crystal & space group & system & method & remark & result & observed \\
\hline
MnCo$_2$Ni$_9$ & P4/mmm, #123 & - & r²SCAN & - & volume magnetization μ$_{0M}$ 1.28 T; spin polarization P at the Fermi energy -70 % & - \\
C$_{22}$H$_{22}$Ag$_2$N$_8$O$_6$S$_2$ & P$\bar{1}$, #2 & - & r2SCAN+rVV10 & - & E_above_hull 224 meV atom⁻¹; cohesive energy of the solid 4.87 eV per atom; density 2.07 g/cm^3 & - \\
Mo$_2$CoB$_2$ & Immm, #71 & - & r²SCAN & - & Δ$_{SC}$ 0.026 meV; London penetration depth λ$_L$ 54 nm; coherence length ξ 2100 nm; electronic heat capacity coefficient renormalised by electron-phonon coupling 8.6 mJ/(K² mol of formula units); density of states at the Fermi level for both spins 0.54 per eV per atom; ħΩ_p 4.2 eV & - \\
Dy3CuSnS7 & P63 & - & r²SCAN & - & shortest Cu–S distance 2.21 Å; shortest Sn–S distance 2.38 Å; shortest Dy–S distance 2.72 Å & - \\
AgMg5 & I4/mcm & - & HSE06 & - & enthalpy of formation -0.01 eV per atom & - \\
NaBiO$_3$ (0001) (R$\bar{3}$)/Si (110) (Fd$\bar{3}$m) interface & - & - & r2SCAN+rVV10 with HSE06 band edges & - & valence band offset ΔE$_v$ (positive if lower in Si) -2.61 eV; conduction band offset ΔE$_c$ (positive if lower in Si) -1.09 eV & - \\
Ta (110) (Im$\bar{3}$m)/AgCu$_2$PS$_4$ (110) (Pmn2$_1$) & - & - & r2SCAN+rVV10 & this method failed a lab check: work of separation & work of separation 3.21 J m-2 & - \\
h-MgO & P63/mmc & +0.75% biaxial strain in the (11-20) plane & rigid-ion Morse (force field) & - & average volume per atom 11.4 A^3/atom & unstrained MgO (Fm-3m): volume = 9.31 Å³/atom (296 K, diffraction) \\